First-principles data

perovskite calcium tin oxide by optB88-vdW => isotropic shear modulus 79.9 GPa, orientation-averaged Young's modulus 204 GPa, polycrystalline Poisson's ratio ν 0.274, elastic tensor component C11 278 GPa, elastic tensor component C12 92.8 GPa, elastic tensor component C13 109 GPa; vs measured: shear modulus = 88 GPa (powder, ultrasonic interferometry)
Fe3Si (Fm-3m) by PBE+D3 => isotropic shear modulus 110 GPa, orientation-averaged Young's modulus 282 GPa, polycrystalline Poisson's ratio ν 0.287, elastic tensor component C11 302 GPa, elastic tensor component C12 180 GPa, elastic tensor component C13 180 GPa; vs measured: shear modulus = 88 GPa (experimental value quoted from Rausch and Kayser), Young's modulus = 203.07 GPa, C11 = 232 GPa (single crystal, 293 K, ultrasonic), C12 = 156 GPa (single crystal, 293 K, ultrasonic)
CaZn2 (Imma, No. 74) by AM05 => isotropic shear modulus 26.5 GPa, orientation-averaged Young's modulus 67.6 GPa, polycrystalline Poisson's ratio ν 0.274, elastic tensor component C11 114 GPa, elastic tensor component C12 14.3 GPa, elastic tensor component C13 35.5 GPa
iridium triarsenide (IrAs3) (Im-3, No. 204) by vdW-DF-cx => isotropic shear modulus 88.9 GPa, orientation-averaged Young's modulus 220 GPa, polycrystalline Poisson's ratio ν 0.239, elastic tensor component C11 272 GPa, elastic tensor component C12 75.3 GPa, elastic tensor component C13 75.3 GPa
cubic BaZrO3 (Pm-3m) by optB86b-vdW => isotropic shear modulus 97.8 GPa, orientation-averaged Young's modulus 243 GPa, polycrystalline Poisson's ratio ν 0.245, elastic tensor component C11 315 GPa, elastic tensor component C12 81.0 GPa, elastic tensor component C13 81.0 GPa; vs measured: shear modulus = 97.2 GPa (polycrystal, 96% dense, 298 K), Young's modulus = 243 GPa, Poisson's ratio = 0.237 (polycrystal, 96% dense, 298 K)
alpha-beryllia by HSE06+D3 => isotropic shear modulus 171 GPa, orientation-averaged Young's modulus 413 GPa, polycrystalline Poisson's ratio ν 0.209, elastic tensor component C11 479 GPa, elastic tensor component C12 136 GPa, elastic tensor component C13 95.0 GPa; vs measured: shear modulus = 161.8 GPa (polycrystal, 298 K), Young's modulus = 386 GPa (powder, 273 K, resonant vibration data from the literature), Poisson's ratio = 0.26 (hexagonal, ceramic, 99.5% pure), C11 = 470 GPa (bromellite), C12 = 125 GPa (from X-ray data), C13 = 88.5 GPa (wurtzite, 298 K, ultrasonic)